First-principles data

SnCa [I4/mmm, tetragonal]
functional: r2SCAN
hull distance: 43 meV/atom
cohesive energy E_c: 3.38 eV/atom
electronic DOS g(E_F): 0.34 per eV per atom
γ_band: 1.62 mJ/(mol K²)
density: 4.72 g cm⁻³
E_form (SOC): -0.708 eV/atom
experimental value: SnCa (Cmcm): formation enthalpy -38 kcal/mol (298 K)

L12 SnNi3
functional: PBEsol+DMFT
γ_el: 9.168 mJ/(mol K²)
experimental value: SnNi3 (P63/mmc): Sommerfeld coefficient 9 mJ/(mol K²) (from the heat capacity, on a polycrystal)

Pd3Fe [P63/mmc, hexagonal]
functional: r2SCAN
hull distance: 10 meV/atom
cohesive energy E_c: 4.39 eV/atom
electronic DOS g(E_F): 0.45 per eV per atom
γ_band: 4.24 mJ/(mol K²)
density: 10.82 g cm⁻³
experimental value: Pd3Fe (Pm-3m): Sommerfeld coefficient 32.68 mJ/(mol K²) (atomically ordered alloy)

In3(PO4)2 [I-43d]
functional: r2SCAN
vibrational entropy S_vib at T = 50 K: 40 J/(mol K)
vibrational entropy S_vib at T = 100 K: 100 J/(mol K)
vibrational entropy S_vib at T = 200 K: 203 J/(mol K)
vibrational entropy S_vib at T = 298 K: 285 J/(mol K)
vibrational entropy S_vib at T = 600 K: 465 J/(mol K)
vibrational entropy S_vib at T = 1000 K: 618 J/(mol K)

InAu3Sb2 [I4/mmm, tetragonal]
functional: r2SCAN
hull distance: 30 meV/atom
cohesive energy E_c: 3.06 eV/atom
electronic DOS g(E_F): 0.38 per eV per atom
γ_band: 5.40 mJ/(mol K²)
density: 11.32 g cm⁻³
E_form (SOC): -0.095 eV/atom

Pa6PS5 [C2/m]
functional: r2SCAN
hull distance: 0.0 meV/atom
cohesive energy E_c: 6.40 eV/atom
electronic DOS g(E_F): 1.45 per eV per atom
γ_band: 41.0 mJ/(mol K²)
density: 10.36 g cm⁻³
E_form (SOC): -1.721 eV/atom

Sn2Al3RhY3 [P-62m, hexagonal]
functional: PBEsol+DMFT
γ_el: 5.931 mJ/(mol K²)

MnTaHf [I4mm, tetragonal]
functional: r2SCAN
hull distance: 112 meV/atom
cohesive energy E_c: 5.84 eV/atom
electronic DOS g(E_F): 0.84 per eV per atom
γ_band: 5.94 mJ/(mol K²)
density: 13.93 g cm⁻³
E_form (SOC): 0.002 eV/atom

SrGa2As2 [R-3m]
functional: r2SCAN+rVV10
hull distance: 12 meV/atom
cohesive energy E_c: 3.60 eV/atom
electronic DOS g(E_F): 0.001 per eV per atom
γ_band: 0.015 mJ/(mol K²)
density: 5.19 g cm⁻³
experimental value: SrGa2As2 (monoclinic, P2/m): density 5.175 g/cm³ (200 K, X-ray density)

NiAl4 [I4/mmm]
functional: PBEsol+DMFT
γ_el: 3.970 mJ/(mol K²)

rock-salt SrSe [Fm-3m]
functional: r2SCAN+rVV10
vibrational entropy S_vib at T = 50 K: 9.8 J/(mol K)
vibrational entropy S_vib at T = 100 K: 31.0 J/(mol K)
vibrational entropy S_vib at T = 200 K: 61.2 J/(mol K)
vibrational entropy S_vib at T = 298 K: 80.2 J/(mol K)
vibrational entropy S_vib at T = 600 K: 114.6 J/(mol K)
vibrational entropy S_vib at T = 1000 K: 140.0 J/(mol K)

Ca2PdGa [P21/m]
functional: r2SCAN
hull distance: 46 meV/atom
cohesive energy E_c: 3.40 eV/atom
electronic DOS g(E_F): 0.50 per eV per atom
γ_band: 4.68 mJ/(mol K²)
density: 4.20 g cm⁻³